First-principles data

Compound, Case, Theory, Cell volume per atom [Å³/atom], experiment
zincblende BP, external pressure of 8 GPa, DFT (PBEsol), 11.1, BP (F-43m) at ambient pressure: volume 11.68 Å³/atom (diffraction)